Crystal, Symmetry, Case, Theory, Remark, Result, lab value
Ni2Pd7Sb, P4/nmm, "double counting: fixed, bands: r2scan, kelvin: 600", r²SCAN+DMFT at 600 K with a fixed double counting, -, magnetic-ion share of the DMFT DOS at the gap edge where that share is smaller (0 if gapless or if a wide band sets the gap) 0.00 %, -
AlCuS4Zn2, I-42m, In_Zn defect, DD-RSH-CAM, further charges may be stable, E(+/−) - E_VBM 3.28 eV; E_CBM - E(+/−) 0.66 eV, -
Ge4Mg7Sr3, C2/m, -, r2SCAN, -, shortest Mg–Ge bond length 2.74 angstrom; shortest Sr–Ge bond length 3.28 angstrom, -
AgNi2SeO6, P1, -, r²SCAN+U, -, formation enthalpy -0.78 eV/atom, -
InKTe2, I4/mcm, -, HSE06, -, calculated smallest valence-to-conduction band separation at the same k-point 1.99 eV; calculated SOC-corrected band gap 1.57 eV, -
HfNbTe6Zr, P3m1, -, HSE06, -, calculated electronic band gap 0.00 eV, -
Ag2CaSn3, P6/mmm, -, MACE-MPA-0 (machine-learned potential), -, elastic tensor component C44 3.67 GPa; Poisson's ratio (Voigt–Reuss–Hill average) 0.412; longitudinal sound speed in the polycrystalline material 2.923 km s⁻¹; polycrystalline transverse sound velocity 1.131 km s⁻¹; Debye temperature ΘD from the average sound velocity 128.1 K, -
BaN7Si4Yb, P63mc, -, r2SCAN, -, net magnetization 0.08 Bohr magnetons per atom, -
magnesium aluminate spinel(100), Fd-3m, -, r2SCAN, -, surface χ (semilocal DFT) 0.43 eV; surface semilocal ionization energy 6.65 eV, -
thortveitite-type scandium disilicate, -, -, MACE-MPA-0 (machine-learned potential), -, cell volume per atom 11.9 Å3/atom, volume = 11.47 Å³/atom (diffraction)
Co4Ni2Y3, P-6m2, -, r2SCAN, -, Fermi-level DOS projected onto Y 4d orbitals (per eV per Y atom) 0.37; Fermi-level DOS projected onto Co 3d orbitals (per eV per Co atom) 0.79; Fermi-level DOS projected onto Ni 3d orbitals (per eV per Ni atom) 0.55, -
Ga2CrMoO6, C2/c, -, r²SCAN+U, -, average Bader charge of Ga 1.94 e; average Bader charge of Cr 1.88 e; average Bader charge of Mo 2.00 e; average Bader charge of O -1.30 e, -
CoCuO3, R-3, "Co_Cu⁰ defect, periodic cell with 40 atoms", HSE12s, -, net spin magnetization integrated over the cell 14 μ_B; max. atomic spin moment ms 1.152 μ_B, -
Sn2In2Te5, P3m1, P3m1 order with 21% unlike pairs, MACE-MPA-0 (machine-learned potential), doubtful: it includes the strain energy of another functional's geometry, formation enthalpy -0.29 eV/atom, -
La2Pt4AgZn3, P-4m2, -, r2SCAN, -, Fermi-level DOS projected onto La 5d orbitals (per eV per La atom) 0.76; Fermi-level DOS projected onto La 4f orbitals (per eV per La atom) 0.081; Fermi-level DOS projected onto Pt 5d orbitals (per eV per Pt atom) 0.19; Fermi-level DOS projected onto Ag 4d orbitals (per eV per Ag atom) 0.054; Fermi-level DOS projected onto Zn 3d orbitals (per eV per Zn atom) 0.011, -
monoclinic zirconium dioxide, -, V_O–V_Zr pair, HSE06, -, E(2−/3−) - E_VBM 4.96 eV, -